Calculated properties

Mg3Rh4Sb (R-3m) by r2SCAN → permittivity at 633 nm (ε1) -1.9, permittivity at 633 nm (ε2) 18
LiCe2HfS5 (Cmc2_1) by r2SCAN → magnetic moment 0.25 μB/atom
GaVO3 (P2_1/m) by r2SCAN+U → bulk modulus 113 GPa
AuGaAl (F-43m) by r2SCAN → wavelength (dip in reflectance) 530 nm, reflectance (dip in reflectance) 32 %
LaHPo (P-6m2), lanthanum vacancy defect by r2SCAN with HSE06 band edges → transition level above valence band (+2/+1) 0.21 eV, transition level below conduction band (+2/+1) 2.02 eV, transition level above valence band (+1/-1) 0.47 eV, transition level below conduction band (+1/-1) 1.76 eV, transition level above valence band (-1/-3) 1.73 eV, transition level below conduction band (-1/-3) 0.51 eV
beryllium sulphide (BeS) (P4_2/mnm) by r2SCAN → bulk modulus 90 GPa [experiment: BeS (F-43m): bulk modulus 105 GPa]
FrSc(CO3)2 (C2/c) by r2SCAN → nearest neighbours (C–O) 1.28 Å, nearest neighbours (Sc–O) 2.04 Å, nearest neighbours (Fr–O) 3.09 Å
MgGa2O4 (P4122) by r2SCAN shifted to the HSE06 gap → onset of direct absorption at 1 per μm 4.91 eV, calculated onset above band gap 0.15 eV, onset of direct absorption at 10 per μm 5.54 eV, direct absorption at 589 nm 0.00 per μm, efficiency of an ideal solar cell 0.5 μm thick by direct absorption 0.0 %
InSnSeI (P3m1) by r2SCAN+rVV10 → states at Fermi level with spin-orbit coupling 0.03 per eV per atom
ordered Hf0.75Zr0.25S1.25Te0.75 (P3m1), (0001) plane strained biaxially by +2.4% by HSE06+D3(BJ) → calculated smallest direct gap 0.801 eV
Ca6Pt2Au (Immm) by r2SCAN → volume 28.8 Å³/atom
amorphous Si77Sr14Mg9 oxide by r2SCAN+rVV10 (remark: a learned potential made the glass) → density 2.67 g/cm³